First-principles data

Task: estimate the HSE result for rock-salt RbI.
Answer: theoretical band gap Eg 4.9 eV
When it is measured, the band gap is 6.1 eV (rocksalt).

Task: estimate the HSE result for SrPdO3 (R-3c).
Answer: theoretical band gap Eg 1.1 eV

Q: What does HSE give for monoclinic RbTaO3 (C2/m)?
A: The theoretical band gap Eg is 5.2 eV.

Q: What does HSE give for the (10-11) facet of Sr6Pt2Pd (P-31m) (14.1 Å thick film)?
A: The theoretical band gap Eg is 0.0 eV.

Q: What does r2SCAN+rVV10 give for La2Mn2Se5 (Ima2)?
A: The theoretical band gap Eg is 0.8 eV.

Q: What does evGW0@PBEsol give for SbSCl (C2/m)?
A: The theoretical band gap Eg is 2.2 eV.

Task: estimate the r2SCAN+rVV10 result for La4Ag3Sb8 (I-42m).
Answer: theoretical band gap Eg 0.0 eV

Task: estimate the HSE result for MnV2S3 (R-3c).
Answer: theoretical band gap Eg 2.9 eV

Task: estimate the HSE result for CsKCuCl4 (P2_1/m).
Answer: theoretical band gap Eg 2.5 eV

Q: What does GW (G0W0@r2SCAN) give for Mg3VO4 (Cmmm)?
A: The theoretical band gap Eg is 3.4 eV.

Task: estimate the HSE result for CsNaBr2 (P4/nmm).
Answer: theoretical band gap Eg 5.3 eV

Q: What does HSEsol give for a (001) slab of YScSb2 (thickness ≈ 8 Å, indexed as {110} in the underlying cubic cell, As substituted for the outermost Sb)?
A: The theoretical band gap Eg is 0.5 eV.

Q: What does HSE06+D3 give for Rb2Sb4S7 (P-1)?
A: The theoretical band gap Eg is 2.7 eV.

Task: estimate the LDA (VWN) result for YbPdAs (P-62m).
Answer: theoretical band gap Eg 0.0 eV

Q: What does r²SCAN give for Ta2N3F (P-1)?
A: The theoretical band gap Eg is 1.7 eV.

Q: What does LDA give for In5PSb4 (R3m) (biaxial ε∥ = -3%, (0001) plane)?
A: The theoretical band gap Eg is 0.0 eV.